DFT results

r2SCAN+rVV10 gives scandium titanium telluride (ScTiTe4) [P2/m, No. 10] a zz component of the Sc electric-field-gradient tensor in its principal axis system of -1.37 ×10²¹ V/m², an electric field gradient asymmetry η at the scandium nucleus of 0.20, an unsigned quadrupole coupling constant (QCC) of Sc of 7.29 MHz, a highest zero-field quadrupole resonance frequency of the Sc nuclei of 1.55 MHz, a zz component of the Ti electric-field-gradient tensor in its principal axis system of -1.61 ×10²¹ V/m² and an electric field gradient asymmetry η at the titanium nucleus of 0.28. r²SCAN predicts that Sr2GaSn6 intermetallic [Amm2, No. 38] has a Sr-4d N(EF) per eV per Sr atom of 0.23, a Ga-4s N(EF) per eV per Ga atom of 0.058, a Ga-4p N(EF) per eV per Ga atom of 0.12, a Sn-5s N(EF) per eV per Sn atom of 0.045 and a Sn-5p N(EF) per eV per Sn atom of 0.27. r²SCAN gives scandium ruthenium iridium silicide (ScRuIrSi) [F-43m, No. 216] a volume-specific absorption cross-section σ_abs/V of a small sphere in H₂O (400–700 nm) of 9.9 μm²/μm³ and a volume-specific absorption cross-section σ_abs/V of a small sphere in H₂O (700–1350 nm) of 2.1 μm²/μm³. HSE predicts that an In dopant on a Zr site (In(Zr)) in zirconium cobalt germanide (Zr4Co7Ge6) [Im-3m, No. 229] (1 of 8 replaced) has an electronic DOS in a window of about ±0.4 eV centered on the Fermi energy of 0.432 states/eV per atom. an estimate of Ce³⁺'s light (r2SCAN+U ΔSCF and a learned potential's force constants) gives rubidium strontium chloride (RbSrCl3) [R-3, No. 148] an estimated Ce³⁺ Stokes shift of 0.20 eV and an estimated bandwidth of each component of the Ce³⁺ emission doublet at room temperature of 173 meV. HSE gives barium praseodymium titanium oxide (BaPr2Ti3O10) [Cmcm, No. 63] an optical dielectric constant of 4.55, a refractive index of 2.13, a Δn of 0.075, a sub-bandgap reflectance of 0.131 and an electronic polarizability of 27.4 Å³ per formula unit. r²SCAN predicts that GdPtSb [F-43m] (at 300 K) has a frequency at 50% cumulative lattice thermal conductivity of 47 cm-1 and a frequency at 90% cumulative lattice thermal conductivity of 141 cm-1. r²SCAN gives Ni3CuAl2 intermetallic [P3m1, No. 156] ((11-20)-plane biaxial strain: +2.4%, cell clamped out of plane) an electronic DOS in a window of about ±0.2 eV centered on the Fermi energy of 0.726 states/eV per atom and an avg. in-plane stress (+ = tension) of 8.308 GPa. r2SCAN+rVV10 predicts that potassium manganese sulfide (K5Mn2S6) [C2/c, No. 15] has a ΔHf of -1.16 eV/atom. r²SCAN predicts that Fe7Ge3S13 [Cc, No. 9] has a K0 of 38 GPa. GGA-PBEsol predicts that B27-titanium monoboride ((010) in-plane biaxial strain of +2.4%) has an atomic volume of 10.8 Å³ per atom. In the lab, unstrained TiB (Pnma) shows a volume of 10.67 Å³/atom (diffraction). r²SCAN gives YRuAl3 [Pm-3m] a density of states at the Fermi level of 0.35 per eV per atom. MACE-MPA-0 (machine-learned potential) predicts that IrPdCuAl intermetallic [F-43m, No. 216] (-0.5% strain applied along the [110] axis) has an atomic volume of 13.6 Å³ per atom. r²SCAN predicts that Tb2MgPd2 intermetallic [P4/mbm, No. 127] has a stiffness matrix element C11 of 104 GPa, a stiffness matrix element C12 of 66.5 GPa, a stiffness matrix element C13 of 70.8 GPa, a stiffness matrix element C33 of 111 GPa, a stiffness matrix element C44 of 35.7 GPa and a stiffness matrix element C66 of 34.3 GPa. r²SCAN predicts that yttrium scandium selenide (YScSe3) [Cmcm, No. 63] has a hull distance of 23 meV per atom, a cohesive energy per atom of 5.21 eV/atom and a mass density of 5.20 g/cm^3. r²SCAN gives LaCo2GeP [I4mm, No. 107] a saturation magnetization of 0.25 T and a spin polarization P at the Fermi energy of -10 %. r²SCAN predicts that FeCoZn2 intermetallic [P4mm, No. 99] has a largest sphere-integrated spin magnetic moment of 2.91 μ_B. r²SCAN gives barium lead aluminum oxide (BaPbAl4O8) [Pm, No. 6] a K0 of 83 GPa. r²SCAN predicts that NdGdZn2As2O2 [P4mm, No. 99] has an E(VB) − E(VB−1) in the spin channel of the valence-band maximum of 0.00 eV. r2SCAN with HSE06 band edges gives a vanadium vacancy (Vac(V)) in silver magnesium vanadium oxide (AgMgVO4) [Pnma, No. 62] (remark: further charges may be stable) a trap level Et − Ev (0/+1) of 1.13 eV and a donor ionization energy (0/+1) of 2.69 eV. r²SCAN predicts that Rh3Cu2Sb [P-3m1] has a Rh-4d N(EF) per eV per Rh atom of 0.99, a Cu-3d N(EF) per eV per Cu atom of 0.34, a Sb-5s N(EF) per eV per Sb atom of 0.030 and a Sb-5p N(EF) per eV per Sb atom of 0.12. GGA-PBEsol gives a Ca dopant on a La site (Ca(La)) (20-fold site) in lanthanum cobalt boride (LaCo4B) [P6/mmm, No. 191] (1 of 6 replaced) an electronic DOS in a window of about ±0.4 eV centered on the Fermi energy of 1.138 states/eV per atom, a spin polarisation near the Fermi level of -53.50 %, a net μ_spin per cell of 20.6 μ_B and a largest local spin magnetic moment μ_spin of 1.679 μ_B. r2SCAN+rVV10 shifted to the HSE06 gap predicts that NbSeO5 [P1] has a principal refractive index at 589 nm (28° from b) of 1.95, a n (λ = 589 nm, E at 33° to a) of 2.10 and an index of refraction at 589 nm for light polarized 6° from the c-axis of 2.25. HSE gives an Ag interstitial (Ag(i)) in TiO2 glass (averaged over sites) (remark: this method missed its lab check; a learned potential made the glass) an E_vert(+2→+1) referenced to the valence band maximum of 2.35 eV, an EC − Et, vertical transition +2 → +1 of 1.89 eV, an E_vert(+1→+2) referenced to the valence band maximum of 0.18 eV and an EC − Et, vertical transition +1 → +2 of 4.06 eV.